Simulation summary

With PW91, we obtain for an AlB2-type MgB2(11-20) slab (10.6 Å thick) a density of states within about 0.2 eV of the Fermi energy of 0.297 states/eV per atom.

Calculations on rhombohedral Ge2SbTe3Cl [No. 160] with r2SCAN+rVV10 with independent particles and HSE06's gap, where absorption reaches 1 per μm (remark: by direct transitions alone, 0.05 eV above the indirect gap) yield a threshold energy hν for an absorption coefficient of 1 per micron of 1.04 eV.

With r2SCAN, we obtain for tetragonal AmNiBN [No. 129] a formation energy from the elements of -0.95 eV atom⁻¹.

With phonons alone in r2SCAN, at 300 K, we obtain for monoclinic LaNiC2 [No. 9] an electronic mean free path ℓ at T = 300 K of 2.7 nm.

With PBEsol on HSE06 bands + spin-orbit coupling, we obtain for cubic AlP an isotropically averaged electron mobility μe at 300 K of 520.4 cm² V⁻¹ s⁻¹ and a hole mobility at 300 K averaged over x, y and z of 96.93 cm² V⁻¹ s⁻¹. When it is measured, the electron mobility is 80 cm²/(V s) (zincblende, 300 K, high purity).

Calculations on Sr2Co2O5 [P4/nbm] (double counting: following, kelvin: 600) with PBEsol+DMFT at 600 K yield a magnetic-ion contribution to the states at the poorer edge of the DMFT gap (0 if there is no gap or a wide band sets it) of 65 %.

With r2SCAN+rVV10, we obtain for tetragonal KLaVO4 [No. 129] a maximum local moment m_max of 0.67 μB, a saturation magnetization of 0.00 T and an energetic preference for ferromagnetism over the lowest-lying alternative ordering of -74 meV per magnetic atom.

Calculations on cubic perovskite TlNiF3 [Pm-3m] with r2SCAN yield an E_AFM − EFM at the same geometry of -96.3 meV per magnetic atom, a Δ(E_↑↓ − E_↑↑) per 1% increase in cell volume of 2.84 meV per magnetic atom, a relative volume excess of the ferromagnetic state over the antiparallel spin state of 0.71 %, a moment magnitude with parallel spin alignment relative to that with antiparallel alignment of 1.03, a proportion of the energy gain from antiparallel spin ordering removed by expanding the cell volume by 1% of 2.9 % and an energy difference EFM − E_AFM at the same geometry of 96 meV per magnetic atom.

With LDA, we obtain for tetragonal ZrS [No. 129] a V/N of 16.9 A^3/atom. Experimentally, ZrS (P4/nmm) has a volume of 19.88 Å³/atom (diffraction).

With r2SCAN, we obtain for rhombohedral CsLaCd3Te5 [No. 160] a computed bandgap energy of 1.52 eV.

With a test of r2SCAN+rVV10's magnetic order (no splitting calculated), we obtain for γ-MnS [No. 186] an average altermagnetic splitting ⟨ΔE⟩ from HSE06 of 0.000 eV.

With G₀W₀@r2SCAN, we obtain for AlPS4 [P222] (start: r²SCAN) a minimum direct G0W0 band gap (r2SCAN starting point) of 4.78 eV and a r2SCAN-based G0W0 direct–fundamental gap difference of 0.18 eV.

With r2SCAN, we obtain for rhombohedral Ag3WO3F3 [No. 146] a V/N of 14.0 A^3/atom.

With PBEsol, harmonic, we obtain for hexagonal TiCuSn [No. 186] (element: Sn) a lowest Γ-point optical phonon frequency (PBEsol, negative if imaginary) of 76 cm^-1, a highest Γ-point phonon frequency without LO-TO splitting (PBEsol) of 239 cm^-1, a PBEsol-calculated frequency of the lowest-lying cell-doubling phonon (negative for an unstable mode) of 67 cm^-1, a largest imaginary phonon frequency from PBEsol (shown as negative, 0 if none) of 0 cm^-1, an upper edge of the PBEsol phonon spectrum of 260 cm^-1 and a ⟨ωph⟩ from PBEsol of 161 cm^-1.

With PBEsol on HSE06 bands + spin-orbit coupling, we obtain for zinc blende GaSb [No. 216] (+2% uniaxial strain parallel to [001]) an isotropically averaged electron mobility μe at 300 K of 40550 cm² V⁻¹ s⁻¹, an electron mobility along the stress direction at 300 K of 37360 cm² V⁻¹ s⁻¹, a mean transverse electron mobility (⊥ to the loading axis, 300 K) of 42140 cm² V⁻¹ s⁻¹, a hole mobility at 300 K averaged over x, y and z of 2135 cm² V⁻¹ s⁻¹, a 300 K mobility of holes in the loading direction of 1313 cm² V⁻¹ s⁻¹ and an average hole mobility perpendicular to the stress at 300 K of 2547 cm² V⁻¹ s⁻¹. Measurements on unstrained GaSb (F-43m) find a hole mobility of 1000 cm²/(V s) (300 K, handbook's upper value for pure samples). Measurements on unstrained GaSb (sphalerite, F-43m) find an electron mobility of 4000 cm²/(V s) (298 K).

Calculations on orthorhombic FeO [No. 71] with r2SCAN+U yield a crystallographic density Dx of 5.84 g/cm^3. Experiment gives FeO (wüstite, Fm-3m) a density of 5.9 g/cm³.